First-principles data

## C6H18F4O2P2Si [#14]
r2SCAN+rVV10 results
P 3p orbital occupancy per atom: 2.0
occupied P 3p band center relative to the valence band maximum: -5.07 eV
O 2p orbital occupancy per atom: 5.0
occupied O 2p band center relative to the valence band maximum: -2.33 eV
F 2p orbital occupancy per atom: 5.7
occupied F 2p band center relative to the valence band maximum: -2.27 eV

## SnGe [C2/m]
r2SCAN results
ρ: 5.530 g/cc
average distance from each atom to its closest neighbor: 2.562 angstrom
cell parameter a: 14.30 angstrom
length of lattice vector b: 4.334 angstrom
lattice parameter c: 7.519 angstrom
conventional unit-cell parameter β: 99.67 °

## La2MgIr4P3 [#115]
r2SCAN results
mean Bader basin volume V_Bader of La: 19.1 Å^3
mean Bader basin volume V_Bader of Mg: 5.4 Å^3
mean Bader basin volume V_Bader of Ir: 20.9 Å^3
mean Bader basin volume V_Bader of P: 15.9 Å^3

## BaReF8 [#129]
HSE06 results
max abs(m) in Re atomic spheres: 0.51 μ_B

## SbVS4 [#12], nanosheet, 1 layer
r2SCAN+D3(BJ) results
electron work function: 6.20 eV

## NaBiCu2F8 [#97], at 300 K
r2SCAN results
lattice thermal conductivity κL in the a direction: 1.4 W/m·K
b-direction phonon thermal conductivity kph: 1.4 W/m·K
c-axis lattice thermal conductivity: 1.4 W/m·K

## quadruple perovskite NdCu3Fe4O12
r2SCAN+U results
electron DOS effective mass: 27 mₑ
conduction band effective density of states Nc at 300 K: 3.6e+21 cm^-3
splitting between the lowest CB and the next like-spin CB: 0.00 eV
effective hole mass: 2.3 mₑ
mh* (DOS): 6.0 mₑ
valence band effective density of states Nv at 300 K: 3.7e+20 cm^-3

## X1-thulium monosilicate
r2SCAN results
electron effective mass me* at 13° from the (001) normal: 0.47 mₑ
electron effective mass at 13° from the a axis: 0.55 mₑ
electron effective mass along b: 0.58 mₑ

## cubic BaZrO3 [Pm-3m]
r2SCAN results
enthalpy of formation: -3.60 eV/atom
experiment: formation enthalpy -1780 kJ/mol (298 K, Barin's thermochemical tables)

## Cd3ZnTe4 [#215]
r2SCAN results
powder d_eff: 54.6 pm/V
maximum second-order NLO coefficient d for co-polarized fundamental and SH waves: 74.6 pm/V
refractive index: 2.755
Miller δ: 0.191 pm/V

## Y5MgSe6 [#12]
r2SCAN results
daylight transmittance of a 10 nm film: 77 %
spectral width of the indefinite-permittivity range: 0.00 eV
average interband ε₂ between 800 and 2500 nm: 30

## Ag2HgSiTe2Se2 [#42]
r2SCAN+rVV10 results
E_hull: 77 meV per atom
cohesive energy Ec: 2.97 eV/atom
ρ: 6.31 g/cc
SOC-corrected formation energy: -0.181 eV/atom

## KCu(CO3)2 [#148]
r2SCAN results
total magnetic moment per atom: 0.20 Bohr magnetons per atom

## ZrPt2Se4Te2 [#156]
rev-vdW-DF2 results
mean density of states in a window of roughly ±0.4 eV centred on EF: 0.279 states/eV per atom

## Si2(CN2)N2 [Aea2], Ta on C's site
DD-RSH-CAM results
remark: further charges may be stable
no-phonon line energy for hole trapping by the defect in charge state 0: 4.23 eV
Franck–Condon relaxation energy on hole trapping by the 0 charge state: 2.07 eV
mean phonon energy ħω for hole capture at q = 0: 98 meV
lower bound on the Huang–Rhys factor S for hole capture in charge state 0: 21.1
classical energy barrier for hole capture by multiphonon emission at charge 0: 0.57 eV
peak photon energy emitted if hole capture by the 0 charge state is radiative: 2.16 eV

## SrLa3Mn3CrO12 [#146]
HSE06 results
electronic dielectric constant: 9.24
refractive index: 3.04
linear birefringence: 0.401
optical reflectivity at photon energies below Eg: 0.255
electronic contribution to the polarizability: 41.1 Å³ per formula unit

## InGaSnGe2Te(102) [#51]
r2SCAN+rVV10 results
surface energy: 0.76 J m-2

## CaBi(BF4)F6 [#14]
r2SCAN results
bulk modulus B0: 33 GPa

## ZrIr2In [#123]
PBEsol results
wavenumber of the lowest-lying optical phonon at the Brillouin zone centre (negative if imaginary): 109.8 cm⁻¹
e-ph resistivity at 300 K (I ∥ ab): 22.39 uOhm cm
c-axis electron-phonon resistivity at 300 K: 4.482 uOhm cm
dimensionless electron–phonon coupling λel-ph: 0.165
electron mean free path (EMFP) at 300 K: 18.32 nm

## Na3Ag3As2 [#166]
MACE-MPA-0 (machine-learned potential) results
wavenumber of the lowest-lying optical phonon at the Brillouin zone centre (negative if imaginary): 51.87 cm⁻¹

## Tl2BaMo2O8 [#166]
r2SCAN results
bulk modulus B0: 42 GPa

## LaCu3Cr4O12 [#204], temperature: 300
Boltzmann equation in PET-OMat, on a structure that the potential relaxed and DFT didn't results
mode-averaged relative phonon linewidth ⟨Γ/ω⟩ (MLFF + BTE, 300 K): 0.82 %
relative weight of the Wigner coherence term in κ_lat at 300 K (BTE with an ML interatomic potential): 2.86 %
MLIP-BTE ratio of four-phonon to total scattering for heat-conducting modes at T = 300 K: 3.0 %
κ-weighted median phonon MFP (MLIP, BTE, 300 K): 134.4 nm

## SrLaPt2P2 [#164]
r2SCAN results
remark: metallic, and in good metals electrons carry most of the heat
κe (Wiedemann–Franz, 300 K): 34 W/m·K
K/G: 2.20
P-wave velocity VP: 4.38 km s⁻¹
shear sound velocity: 2.33 km s⁻¹
average sound velocity: 2.61 km s⁻¹
θ_Debye: 279 K
minimum lattice thermal conductivity: 0.65 W/m·K

## PtAu3 [C2/m]
HSE06 results
wavenumber of the lowest-lying optical phonon at the Brillouin zone centre (negative if imaginary): 62.66 cm⁻¹

## LaPt2Zn2 [#139]
r2SCAN results
calculated energy gap: 0.00 eV

## BaCuAsF [P4/nmm]
PBEsol+U results
mean density of states in a window of roughly ±0.2 eV centred on EF: 0.348 states/eV per atom

## CaZn3SeTe3 [#160], at 6 GPa
r2SCAN results
average high-frequency dielectric constant: 6.582
long-wavelength refractive index n∞ averaged over polarisation directions: 2.566
Δn (ne − no): -0.130

## LaAuCd2 [Cmcm]
r2SCAN results
La 5d partial density of states at the Fermi level per eV per La atom: 1.00
La 4f partial density of states at the Fermi level per eV per La atom: 0.12
Au 5d partial density of states at the Fermi level per eV per Au atom: 0.042
Cd 4d partial density of states at the Fermi level per eV per Cd atom: 0.009

## Cu3VO6 [#36]
r2SCAN results
volume: 12.5 Å3/atom

## Zn0.125Mg0.875S0.5Se0.5/GaAs heterojunction grown on GaAs(110)
HSE06 with spin–orbit coupling results
band offset VBM(first layer) − VBM(second layer): -1.947 eV
calculated band gap Eg of the first layer: 3.655 eV
calculated band gap Eg of the second layer: 1.304 eV

## HfV3Al2C2 [#156]
r2SCAN results
e-ph resistivity at 300 K (I ∥ ab): 24.94 uOhm cm
c-axis electron-phonon resistivity at 300 K: 64.24 uOhm cm
dimensionless electron–phonon coupling λel-ph: 0.317
electron mean free path (EMFP) at 300 K: 5.620 nm

## Cu2Au6Ga [P42/mnm]
r2SCAN results
interband part of Im ε(ω) at a photon energy of 0.5 eV: 98
interband part of Im ε(ω) at a photon energy of 0.75 eV: 60
interband part of Im ε(ω) at a photon energy of 1 eV: 36
interband part of Im ε(ω) at a photon energy of 1.25 eV: 17
interband part of Im ε(ω) at a photon energy of 1.5 eV: 10
interband part of Im ε(ω) at a photon energy of 2 eV: 5.5